{"compound": "SC16 GaAs", "system": "biaxial ε∥ = +1.5%, (111) plane", "method": "CHGNet 0.3.0+D3(BJ) (machine-learned potential)", "remark": "without LO-TO splitting", "highest phonon wavenumber at q = 0 (without LO–TO splitting) [cm⁻¹]": 184, "experimental value": "unstrained GaAs (F-43m): highest zone-centre phonon = 267.5 cm⁻¹ (zone-centre TO phonon)"}
{"compound": "alpha-MoTe2", "method": "rev-vdW-DF2", "remark": "without LO-TO splitting", "highest phonon wavenumber at q = 0 (without LO–TO splitting) [cm⁻¹]": 285, "experimental value": "highest zone-centre phonon = 290 cm⁻¹ (micro-Raman)"}
{"compound": "monoclinic SrCuF5", "space_group": "C2/c", "method": "r2SCAN", "remark": "without LO-TO splitting", "highest phonon wavenumber at q = 0 (without LO–TO splitting) [cm⁻¹]": 580}
{"compound": "rhombohedral AgInTeSe", "space_group": "R3m", "method": "r2SCAN+rVV10", "remark": "without LO-TO splitting", "highest phonon wavenumber at q = 0 (without LO–TO splitting) [cm⁻¹]": 177}
{"compound": "cubic LiTiPtGa", "space_group": "F-43m", "method": "MACE-MPA-0 (machine-learned potential)", "remark": "without LO-TO splitting", "highest phonon wavenumber at q = 0 (without LO–TO splitting) [cm⁻¹]": 402}
{"compound": "rhombohedral Ti2Nb5", "space_group": "R-3m", "method": "HSE06", "remark": "without LO-TO splitting", "highest phonon wavenumber at q = 0 (without LO–TO splitting) [cm⁻¹]": 234}
{"compound": "trigonal WTi2SiC4", "space_group": "P3m1", "method": "r2SCAN", "remark": "without LO-TO splitting", "highest phonon wavenumber at q = 0 (without LO–TO splitting) [cm⁻¹]": 800}
{"compound": "tetragonal Ta5W3", "space_group": "P4/mmm", "method": "r2SCAN", "remark": "without LO-TO splitting", "highest phonon wavenumber at q = 0 (without LO–TO splitting) [cm⁻¹]": 190}
{"compound": "hexagonal SnSTe", "space_group": "P63mc", "system": "uniaxially strained by +2% along [1-100]", "method": "LDA", "remark": "doubtful: it relaxed to a cell whose proportions differ from the given one's by over 8%; without LO-TO splitting", "highest phonon wavenumber at q = 0 (without LO–TO splitting) [cm⁻¹]": 255}
{"compound": "monoclinic SiO2", "space_group": "Cc", "system": "biaxial ε∥ = +0.8%, (010) plane", "method": "PBEsol", "remark": "without LO-TO splitting", "highest phonon wavenumber at q = 0 (without LO–TO splitting) [cm⁻¹]": 1224, "experimental value": "unstrained SiO2 (P42/mnm): highest zone-centre phonon = 966.2 cm⁻¹ (Raman)"}
{"compound": "tetragonal TaCo4Al5", "space_group": "P4/mmm", "method": "PBEsol", "remark": "without LO-TO splitting", "highest phonon wavenumber at q = 0 (without LO–TO splitting) [cm⁻¹]": 412}
{"compound": "lucabindiite (KAs4O6Cl)", "method": "r2SCAN+rVV10", "remark": "without LO-TO splitting", "highest phonon wavenumber at q = 0 (without LO–TO splitting) [cm⁻¹]": 820}
{"compound": "tetragonal BaS2", "space_group": "I4/mmm", "method": "PBEsol", "remark": "without LO-TO splitting", "highest phonon wavenumber at q = 0 (without LO–TO splitting) [cm⁻¹]": 501, "experimental value": "BaS2 (C2/c): highest zone-centre phonon = 474 cm⁻¹ (nanostructure, Raman)"}
{"compound": "Mg3Be3Se4Te2", "space_group": "P3m1", "system": "on the lattice of Cd3Be3Se4Te2", "method": "r2SCAN", "remark": "without LO-TO splitting", "highest phonon wavenumber at q = 0 (without LO–TO splitting) [cm⁻¹]": 522}
{"compound": "tetragonal PtS", "space_group": "P42/m", "system": "uniaxially strained by -4.5% along [110], zero transverse strain", "method": "r2SCAN", "remark": "without LO-TO splitting", "highest phonon wavenumber at q = 0 (without LO–TO splitting) [cm⁻¹]": 470}
{"compound": "orthorhombic AlAsTe", "space_group": "Pca21", "method": "r2SCAN", "remark": "without LO-TO splitting", "highest phonon wavenumber at q = 0 (without LO–TO splitting) [cm⁻¹]": 289}
{"compound": "rhombohedral Au3NbSe3Te", "space_group": "R3m", "method": "PET-OMat-S+D3(BJ) (machine-learned potential)", "remark": "without LO-TO splitting", "highest phonon wavenumber at q = 0 (without LO–TO splitting) [cm⁻¹]": 257}
{"compound": "FeS6F2", "space_group": "P-1", "method": "r2SCAN+rVV10", "remark": "has imaginary modes; without LO-TO splitting", "highest phonon wavenumber at q = 0 (without LO–TO splitting) [cm⁻¹]": 512}
{"compound": "orthorhombic ZrTa3Ga2", "space_group": "Fmm2", "method": "PBEsol", "remark": "without LO-TO splitting", "highest phonon wavenumber at q = 0 (without LO–TO splitting) [cm⁻¹]": 299}
{"compound": "cubic Rb2CaZnF6", "space_group": "Fm-3m", "method": "r2SCAN", "remark": "without LO-TO splitting", "highest phonon wavenumber at q = 0 (without LO–TO splitting) [cm⁻¹]": 497}
{"compound": "fergusonite YTaO4", "space_group": "C2/c", "system": "uniaxially strained by +1% along [100]", "method": "PBEsol", "remark": "without LO-TO splitting", "highest phonon wavenumber at q = 0 (without LO–TO splitting) [cm⁻¹]": 801, "experimental value": "unstrained YTaO4 (C2/c): highest zone-centre phonon = 825 cm⁻¹ (powder, Raman at room temperature)"}
{"compound": "tetragonal In4GeS3", "space_group": "I4/mmm", "system": "uniaxially strained by +1% along [100]", "method": "PBEsol", "remark": "without LO-TO splitting", "highest phonon wavenumber at q = 0 (without LO–TO splitting) [cm⁻¹]": 213}
{"compound": "rhombohedral ordered Mg0.4Cd0.6S", "space_group": "R3m", "method": "PBEsol", "remark": "without LO-TO splitting", "highest phonon wavenumber at q = 0 (without LO–TO splitting) [cm⁻¹]": 384}
{"compound": "α-Na2UO4", "system": "+3% shear deformation between [010] and [100]", "method": "PBEsol", "remark": "without LO-TO splitting", "highest phonon wavenumber at q = 0 (without LO–TO splitting) [cm⁻¹]": 748}